First-principles data

crystal; space group; case; measured; method; remark; result
Zr2TaWN2; P4mm; -; -; revPBE; -; DOS within ~0.2 eV of E_F 0.839 states/eV per atom
TiN on GaN with an interlayer of ten aluminum nitride planes followed by two gallium nitride planes (strain −2%, indium in plane no. 4 of the channel); -; -; -; PBE; planes in order from the GaN; "carrier density per unit area 23.8 10¹²/cm²; φ_b,mean 1.84 eV; smallest out-of-plane buckling of a nitride atomic layer 0.60 angstrom; electron gas depth 8.11 angstrom; intersubband energy separation ΔE 1.15 eV"
Cs2Te2S; P2_1; -; -; r2SCAN+rVV10; -; "frequency of the lowest Γ-point optical mode 30 1/cm; frequency of the highest optical mode at the Γ point (LO–TO splitting included) 329 1/cm"
tetragonal WO3; P4/ncc; -; volume = 13.74 Å³/atom (diffraction); r2SCAN+D4; -; volume 13.4 Å³ per atom
CrTiO5; P4/n; -; -; DD-r2SCANH; -; theoretical electronic band gap 2.97 eV
PdZr2S4; Pm; -; -; vdW-DF3-opt2; -; formation energy per atom -1.41 eV/atom
NbBeH; Cmcm; -; -; r2SCAN meta-GGA; -; formation energy per atom -0.36 eV/atom
CaWO4; I4_1/a; -; -; HSE06 hybrid DFT; -; theoretical electronic band gap 5.69 eV
Co(IO3)3; P6_3; start: r²SCAN; -; GW (G₀W₀@r2SCAN); -; theoretical electronic band gap 3.06 eV
LiFeCrO4; Pmn2_1; -; -; r2SCAN+U; -; "mass per unit volume 4.35 g/cm3; formation energy with respect to competing phases 87 meV per atom; D(E_F) 0.22 per eV per atom"
antifluorite Li2Se; -; ε_[111] = +1%, uniaxial; -; DFT (PBE); -; "energy relative to the unstrained structure 0.301 meV per atom; uniaxial normal stress (compression negative) 0.644 GPa"
rhombohedral Ba2BiSbO6; -; -; -; a calculation of effective masses (r2SCAN on HSE06's structure, without spin-orbit coupling); -; "average hole effective mass (r2SCAN) 0.82 m_0; DOS effective mass of electrons m_de 0.78 m_0; smallest principal value of the conduction-band effective mass tensor 0.37 m_0; effective electron mass m_n* in the direction of largest mass 0.39 m_0; energy separation to the next conduction band at the CBM 2.47 eV; DOS effective mass m_d* for holes 3.02 m_0"